HfCoRuIn (#216) by r²SCAN → modulus of elasticity in shear 93.8 GPa, Young's modulus 236 GPa, Poisson ratio 0.26, ρ_calc 11.9 g cm⁻³, B 161 GPa, universal anisotropy index A^U 0.08
Sr7GdMn8Se8O48 (P1) by r2SCAN+U → modulus of elasticity in shear 49 GPa, Young's modulus 126 GPa
SrCaPt₂Ga₂ (#164) by r²SCAN → modulus of elasticity in shear 20.1 GPa, Young's modulus 54.8 GPa, Poisson ratio 0.36, ρ_calc 8.11 g cm⁻³, B 52.6 GPa, universal anisotropy index A^U 1.3
Ba₇In₂Se₆F₈ (#12) by r²SCAN → modulus of elasticity in shear 19.9 GPa, Young's modulus 51.5 GPa, Poisson ratio 0.30, ρ_calc 5.41 g cm⁻³, B 41.5 GPa, universal anisotropy index A^U 0.92
Ba2Cd3In (Cm) by r2SCAN+rVV10 → modulus of elasticity in shear 12 GPa, Young's modulus 32 GPa
Sr₂SiTe₂S₂ (#11) by r2SCAN+rVV10 → modulus of elasticity in shear 20.7 GPa, Young's modulus 52.3 GPa, Poisson ratio 0.26, ρ_calc 4.39 g cm⁻³, B 36.7 GPa, universal anisotropy index A^U 0.65
cadmium pyroantimonate (#227) by r²SCAN → modulus of elasticity in shear 94 GPa, Young's modulus 240 GPa
CaAg₂Te₂ (#164) by r2SCAN+rVV10 → modulus of elasticity in shear 16.2 GPa, Young's modulus 43.9 GPa, Poisson ratio 0.35, ρ_calc 6.28 g cm⁻³, B 49.5 GPa, universal anisotropy index A^U 0.34
YHf2NiCu2Al3 (Amm2) by r²SCAN → modulus of elasticity in shear 64.3 GPa, Young's modulus 165 GPa, Poisson ratio 0.28, ρ_calc 7.86 g cm⁻³, B 124 GPa, universal anisotropy index A^U 0.92
AsP (#11) by r2SCAN+rVV10 → modulus of elasticity in shear 22.4 GPa, Young's modulus 53.0 GPa, Poisson ratio 0.18, ρ_calc 3.74 g cm⁻³, B 11.1 GPa, universal anisotropy index A^U 11
KOs₂O₆ (#2) by r²SCAN → modulus of elasticity in shear 60 GPa, Young's modulus 150 GPa
TiCr₂Ni₉ (#123) by r²SCAN → modulus of elasticity in shear 97.5 GPa, Young's modulus 252 GPa, Poisson ratio 0.29, ρ_calc 8.45 g cm⁻³, B 201 GPa, universal anisotropy index A^U 1.2
CuSi₂O₅ (#51) by r2SCAN+U → modulus of elasticity in shear 35 GPa, Young's modulus 86 GPa
Ti₂W₃ (#166) by r²SCAN → modulus of elasticity in shear 79.3 GPa, Young's modulus 213 GPa, Poisson ratio 0.34, ρ_calc 13.5 g cm⁻³, B 223 GPa, universal anisotropy index A^U 0.02
SrAgGa3 (I-4m2) by r²SCAN → modulus of elasticity in shear 34.0 GPa, Young's modulus 86.1 GPa, Poisson ratio 0.27, ρ_calc 6.36 g cm⁻³, B 60.8 GPa, universal anisotropy index A^U 0.15
Sc₂AgAl₃ (#187) by r²SCAN → modulus of elasticity in shear 60.6 GPa, Young's modulus 148 GPa, Poisson ratio 0.22, ρ_calc 4.18 g cm⁻³, B 87.2 GPa, universal anisotropy index A^U 0.24
Na4NbO5 (P-1) by r²SCAN → modulus of elasticity in shear 42 GPa, Young's modulus 103 GPa
Ca3Pt7Au2 (R-3m) by r²SCAN → modulus of elasticity in shear 53.4 GPa, Young's modulus 143 GPa, Poisson ratio 0.34, ρ_calc 13.8 g cm⁻³, B 151 GPa, universal anisotropy index A^U 0.53
hafnium tritelluride (#11) by r2SCAN+rVV10 → modulus of elasticity in shear 19.2 GPa, Young's modulus 48.6 GPa, Poisson ratio 0.26, ρ_calc 8.00 g cm⁻³, B 32.5 GPa, universal anisotropy index A^U 2.3; vs lab value: bulk modulus = 45.3 GPa (295 K, high-pressure synchrotron powder diffraction)
BaSc2Te4 (Pnma) by r2SCAN+rVV10 → modulus of elasticity in shear 27 GPa, Young's modulus 68 GPa
Sn3GeO5 (P21) by r²SCAN → modulus of elasticity in shear 27 GPa, Young's modulus 66 GPa
IrPdSn₂ (#26) by r²SCAN → modulus of elasticity in shear 47.4 GPa, Young's modulus 125 GPa, Poisson ratio 0.32, ρ_calc 11.5 g cm⁻³, B 101 GPa, universal anisotropy index A^U 2.0
lambda-praseodymium borate by r²SCAN → modulus of elasticity in shear 56.8 GPa, Young's modulus 147 GPa, Poisson ratio 0.30, ρ_calc 5.51 g cm⁻³, B 116 GPa, universal anisotropy index A^U 0.71
BaSr2ZnO4 (Cmcm) by r²SCAN → modulus of elasticity in shear 47.6 GPa, Young's modulus 121 GPa, Poisson ratio 0.28, ρ_calc 5.48 g cm⁻³, B 90.0 GPa, universal anisotropy index A^U 0.14